| formula | symmetry | functional | remark | bulk over shear modulus | longitudinal sound speed [km/s] | transverse sound speed [km/s] | mean sound speed [km/s] | Debye temperature [K] | minimum lattice thermal conductivity [W/(m K)] | measured |
|---|---|---|---|---|---|---|---|---|---|---|
| Ba$_{2}$CuO$_{2}$F$_{2}$ | I4/mmm | r²SCAN | - | 2.22 | 4.83 | 2.56 | 2.86 | 338 | 0.87 | - |
| kolbeckite (ScPO$_{4}$·2H$_{2}$O) | - | r²SCAN | - | 1.94 | 6.49 | 3.59 | 4.00 | 546 | 1.6 | - |
| Rb$_{2}$LiGaAs$_{2}$ | Ibam | r2SCAN+rVV10 | - | 1.68 | 3.35 | 1.93 | 2.14 | 214 | 0.45 | - |
| BaCa$_{3}$Rh | P6$_{3}$/mmc | r²SCAN | metallic, and in good metals electrons carry most of the heat | 1.34 | 3.11 | 1.90 | 2.10 | 185 | 0.34 | - |
| RhPt$_{2}$Ge$_{3}$ | R-3c | r²SCAN | metallic, and in good metals electrons carry most of the heat | 3.22 | 4.52 | 2.12 | 2.39 | 278 | 0.75 | - |
| Hf$_{2}$IrGa | P2$_{1}$/m | r²SCAN | metallic, and in good metals electrons carry most of the heat | 2.16 | 4.22 | 2.25 | 2.52 | 283 | 0.69 | - |
| RuSrF6 | C2 | r²SCAN | - | 2.40 | 4.05 | 2.09 | 2.34 | 279 | 0.73 | - |
| Mg$_{2}$Pd$_{3}$P$_{2}$ | C2/m | r²SCAN | metallic, and in good metals electrons carry most of the heat | 3.19 | 5.07 | 2.38 | 2.68 | 318 | 0.87 | - |
| MgZnAl$_{3}$ | P2$_{1}$/m | r²SCAN | metallic, and in good metals electrons carry most of the heat | 3.52 | 5.35 | 2.43 | 2.74 | 314 | 0.84 | - |
| wurtzite-stannite Ag$_{2}$HgSnSe$_{4}$ | - | r2SCAN+rVV10 | - | 4.19 | 3.05 | 1.30 | 1.47 | 145 | 0.34 | - |
| SrRuO$_{3}$ | C2/m | r²SCAN | - | 1.90 | 6.05 | 3.37 | 3.75 | 477 | 1.3 | SrRuO3 (Pnma): longitudinal speed of sound = 6.31 km/s (at 97% of the theoretical density, at room temperature, by ultrasonic pulse-echo, on a sintered polycrystal), transverse speed of sound = 3.08 km/s (at 97% of the theoretical density, at room temperature, by ultrasonic pulse-echo, on a sintered polycrystal), Debye temperature = 448 K (polycrystal, from elastic constants, speeds of sound) |
| Ti$_{2}$CoIr$_{2}$CuAl$_{2}$ | P-4m2 | r²SCAN | metallic, and in good metals electrons carry most of the heat | 2.31 | 5.64 | 2.95 | 3.30 | 411 | 1.1 | - |